| compound | symmetry | functional | remark | formation energy from the elements [eV atom⁻¹] | experiment |
|---|---|---|---|---|---|
| ZnBr<sub>2</sub> | I4<sub>1</sub>/acd, no. 142 | BLYP | it relaxed far from the starting structure | -0.98 | formation enthalpy -328 kJ/mol (298 K) |
| Bi<sub>2</sub>Ga<sub>2</sub>Se<sub>5</sub> | P-3m1, no. 164 | r2SCAN+rVV10 | - | -0.40 | - |
| CoRu<sub>2</sub>S<sub>6</sub> | Pbca, no. 61 | r2SCAN+rVV10 | - | -0.65 | - |
| Ta<sub>2</sub>O<sub>5</sub> | C2, no. 5 | r2SCAN | - | -2.68 | Ta2O5 (phase not stated): formation enthalpy -2090 kJ/mol (298 K) |
| SrMg<sub>3</sub>La<sub>2</sub> | P4/mmm, no. 123 | r2SCAN+SOC | - | -0.10 | - |
| AgAuIn<sub>2</sub>O<sub>4</sub> | P-6m2, no. 187 | r2SCAN | - | -1.21 | - |
| rhombohedral AgTaO<sub>3</sub> | R3c, no. 161 | optB88-vdW | - | -2.23 | - |
| Mg<sub>12</sub>In<sub>6</sub>Al | R-3, no. 148 | r2SCAN | - | -0.02 | - |
| Hf<sub>2</sub>Mn<sub>2</sub>N | Cmmm, no. 65 | r2SCAN | - | -0.74 | - |
| ordered Hf<sub>0.5</sub>Ti<sub>1.5</sub>N | C2/m, no. 12 | r2SCAN | - | -1.32 | - |
| Ti2Ag | I4/mmm | OFR2 | - | -0.06 | formation enthalpy -6.901 kJ/mol (powder, direct synthesis calorimetry) |
| YPtSi<sub>2</sub> | Immm, no. 71 | r2SCAN | - | -1.05 | - |
| CaPt3Ge | P4/nmm | r2SCAN+rVV10 | - | -0.78 | - |
| ScSb<sub>2</sub>S<sub>4</sub>Br | C2/m, no. 12 | r2SCAN+rVV10 | - | -0.99 | - |
| TiPdPt | P6<sub>3</sub>/mmc, no. 194 | HSE06 | doubtful: it includes the strain energy of another functional's geometry | -0.89 | - |
| Na2CuSbS4 | Amm2 | MACE-MPA-0 (machine-learned potential) | doubtful: it relaxed to a cell whose proportions differ from the given one's by over 8% | -0.42 | - |